DFT results

BLYP run on monoclinic ordered In₀.₅Al₀.₅Se(001) surface (space group C2/c, monoclinic), film thickness 9.8 Å finished: VBM depth below vacuum = 4.65 eV
r²SCAN+rVV10 run on thorium oxysulfide (001) covered by BaMg₂Sb₂ (0001) finished: work of interfacial separation = 0.691 J m-2, shortest distance across the interface = 2.50 Å, interface dipole potential step ΔV = -0.889 eV
r2SCAN run on rhombohedral barium titanium phosphide BaTiP₂ (space group R3̄m, rhombohedral) finished: compression modulus = 74 GPa
DD-RSH-CAM run on rhombohedral sodium lutetium sulfide NaLuS₂ (space group R3̄m, rhombohedral), sulfur vacancy (remark: further charges may be stable) finished: (2+/+) defect level above the top of the valence band = 2.22 eV, (2+/+) defect level below the bottom of the conduction band = 1.79 eV, (+/0) defect level above the top of the valence band = 3.01 eV, (+/0) defect level below the bottom of the conduction band = 1.00 eV
r2SCAN run on melt-quenched amorphous CoP (atomic ratio Co:P = 83:17) (remark: a learned potential made the glass) finished: material density = 8.27 g/cm³
LDA run on trigonal ordered MgPbS₀.₅Se₁.₅ (space group P3m1, trigonal) finished: theoretical energy band gap = 1.34 eV
HSE06 run on trigonal Ba-Mg-Bi compound BaMg₅Bi₄ (space group P3̄m1, trigonal), magnesium self-interstitial (remark: further charges may be stable) finished: (2+/+) defect level above the top of the valence band = 0.56 eV, (2+/+) defect level below the bottom of the conduction band = 0.03 eV, (+/0) defect level above the top of the valence band = 0.59 eV, (+/0) defect level below the bottom of the conduction band = 0.00 eV
r2SCAN run on monoclinic CuTi(PO₄)₂(010) surface (space group P2₁/m, monoclinic), O termination above O and CuTiP₂O₄ finished: γ_surf = 0.43 J m-2
r²SCAN shifted to the HSE06 gap + SOC run on AcI3 (space group P63/m) finished: refractive index in the long-wavelength limit = 2.17, electronic dielectric constant = 4.73, real part of the complex refractive index at 589 nm = 2.26, long-wavelength birefringence = 0.043, double refraction for 589 nm light = 0.048, Abbe no. = 18
HSE06 run on monoclinic neodymium phosphide NdP₅(100) surface (space group P2₁/m, monoclinic), Nd termination above 3 P, from the bulk band edges (remark: 4f levels left out) finished: surface electron affinity χ = 3.60 eV
r²SCAN+rVV10 run on elpasolite Cs₂LiYCl₆ finished: G-modulus = 14.6 GPa, tensile modulus = 37.0 GPa, Poisson ratio (ν) = 0.27, D_calc = 3.40 g/cm³, bulk modulus (K) = 26.3 GPa, A^U = 0.12; vs measured: density = 3.31 g/cm³
r2SCAN run on monoclinic Ag₃PoF₇ (space group Cm, monoclinic) finished: ΔE(VB1–VB2) = 0.00 eV
r²SCAN+rVV10 run on Ag2TeCl6 (space group R-3) finished: me* (∥ ab) = 1.6 mₑ, electron effective mass me* along the c direction = 6.6 mₑ
r²SCAN+rVV10 run on palladium (111) on zirconia (210) (polar orthorhombic hafnia structure) (remark: this method failed a lab check: a work of adhesion's change between two substrates) finished: work of separation (WoS) = 1.42 J m-2, work of adhesion (lesser of the work of separation and twice the metal surface energy) = 1.42 J m-2, contact angle = 104 °
PET-OMAD-S (machine-learned potential) run on orthorhombic Si₂CSn (space group Fmm2, orthorhombic), +3% (010) biaxial strain, out-of-plane dimension fixed finished: min. optical phonon freq. at Γ (imag. as negative) = 144.0 cm-1
r2SCAN run on B2 HfPt (space group Pm-3m) finished: transparency bandwidth above the lowest plasmon energy = 0.00 eV, hyperbolic bandwidth = 0.00 eV, C*ab = 33, CIE L* = 85, redness (a*) = -10, b* value = 31
PBEsol run on tetragonal Zr-Mo compound Zr₄Mo (space group I4/m, tetragonal) (remark: without LO-TO splitting) finished: ω_max(Γ) = 191 cm-1
MS2 run on ZrB12 (space group Fm-3m) finished: ΔEf = -0.25 eV per atom
r²SCAN+rVV10 with HSE06 band edges run on rhombohedral CdInPS (space group R3m, rhombohedral), lithium atom occupying a cadmium lattice site, in the growth limit that most favours this defect (remark: further charges may be stable) finished: defect formation energy at mid-gap = 0.73 eV
PET-MAD-S 1.6 (machine-learned potential) run on orthorhombic HgSiSbAs (space group I2₁2₁2₁, orthorhombic) (remark: without LO-TO splitting) finished: ω_max(Γ) = 358 cm-1
r2SCAN run on orthorhombic copper oxide Cu₂O (space group Cmcm, orthorhombic), O 1s core level, reference: IrO2, in space group 136 finished: VBM-referenced binding energy (BE) = 530.86 eV, core-level shift = 0.86 eV, initial-state component of the XPS chemical shift = 0.11 eV, core-level shift due to final-state effects = 0.75 eV
HSE06 run on tetragonal Pd-Ni compound PdNi₃ (space group I4/mmm, tetragonal) finished: atomic volume = 12.4 Å³ per atom
r²SCAN+rVV10 with HSE06 band edges run on orthorhombic yttrium selenide Y₂Se₃ (space group Fddd, orthorhombic), magnesium atom occupying an yttrium lattice site, 16g (0.12, 0.12, 0.04), in the defect's most favourable growth limit (remark: further charges may be stable) finished: defect formation energy at the valence band maximum (q = +1) = 1.48 eV, defect formation energy at the valence band maximum (q = 0) = 1.26 eV, defect formation energy at the valence band maximum (q = -1) = 1.64 eV
r2SCAN run on tetragonal Cr-Rh-Pt compound CrRh₄Pt₄ (space group I4/mmm, tetragonal) finished: real part ε1 of the complex permittivity for 633 nm light = -20, ε2 at 633 nm = 31
r2SCAN run on tetragonal Fe-Pt-Cu-Ga compound FePt₄CuGa₂ (space group P4/mmm, tetragonal) finished: interband part of Im ε(ω) at a photon energy of 3 eV = 13, interband part of Im ε(ω) at a photon energy of 5 eV = 7.1
r²SCAN+rVV10 run on tetragonal platinum titanium sulfide PtTiS₄ (space group P4₁22, tetragonal) finished: magnetic moment per atom = 0.00 μ_B/atom
HSE06+D3 run on CdZn3S4 (space group I-42m) finished: theoretical energy band gap = 3.04 eV; vs measured: Cd0.25Zn0.75S (alloy, P63mc): band gap = 3.2 eV (film, optical absorption)
r2SCAN run on Cu2MgSiSe2S2 (space group Fmm2) finished: hole effective mass along the a axis = 0.70 mₑ, effective mass of holes in the c direction = 1.3 mₑ, b-axis hole mass mh,b = 1.4 mₑ
r2SCAN run on cubic yttrium boride YB₆ (space group Pm3̄m, cubic) finished: atomic volume = 9.8 Å³ per atom
r2SCAN run on tetragonal Hf-Ni-Cu compound Hf₂Ni₉Cu (space group P4/mmm, tetragonal) finished: magnetic moment per atom = 0.15 μ_B/atom
r2SCAN run on monoclinic AgAlSi₂O₆ (space group C2/c, monoclinic) finished: strongest IR peak position = 955 cm-1, intensity of the strongest infrared line = 1400 km/mol, infrared intensity sum = 7329 km/mol, highest LO frequency of the IR-active modes = 1198 cm-1
r2SCAN run on LuAlSi (space group Cmcm) finished: plasma energy ħω_p = 4.5 eV, square root of the mean-square Fermi velocity = 0.74 ×10⁶ m/s, Fermi-level density of states g(EF) summed over spin = 0.26 per eV per atom, EPC constant λ = 0.27, electron-phonon coupling parameter for transport = 0.27, phonon energy ħω where cumulative λtr(ω) reaches λtr/2 = 25 meV